Simulation summary

| compound | symmetry | functional | Eg (r2SCAN, no SOC) [eV] | measured |
|---|---|---|---|---|
| monoclinic Ga2Sr3Sb4 | C2/c, no. 15 | r²SCAN | 0.32 | - |
| C9H9BN6O3 | P63/m | r²SCAN | 3.73 | - |
| tetragonal ZrGeO4 | I4_1/amd, no. 141 | r²SCAN | 5.12 | - |
| tetragonal CsAt2 | I4/mmm, no. 139 | r²SCAN | 1.50 | - |
| monoclinic YSeO3F | P2_1/c, no. 14 | r²SCAN | 4.84 | - |
| tetragonal AlPt2Hf2Sb | I-42d, no. 122 | r²SCAN | 1.15 | - |
| trigonal Li2SiF6 | P321, no. 150 | r²SCAN | 9.58 | - |
| orthorhombic RbVO6S | P2_12_12_1, no. 19 | r²SCAN | 1.95 | - |
| monoclinic ZnI2O6 | P2_1, no. 4 | r²SCAN | 3.72 | band gap 3.9 eV (powder, optical absorption edge) |
| monoclinic InMg2CuSe4 | Cm, no. 8 | r²SCAN | 0.27 | - |
| tetragonal AlCu2BiS4 | I-42m, no. 121 | r²SCAN | 0.71 | - |
| hexagonal BN | - | r²SCAN | 4.15 | band gap 6.4 eV (hexagonal, approximate) |
| monoclinic UK2O2S2 | C2/m, no. 12 | r²SCAN | 1.65 | - |
| tetragonal SnRb2I2Cl2 | I4/mmm, no. 139 | r²SCAN | 1.57 | - |
| trigonal Rb3TlSe2O8 | P-3m1, no. 164 | r²SCAN | 3.98 | - |
| tetragonal PaK3S8 | I-42m, no. 121 | r²SCAN | 1.75 | - |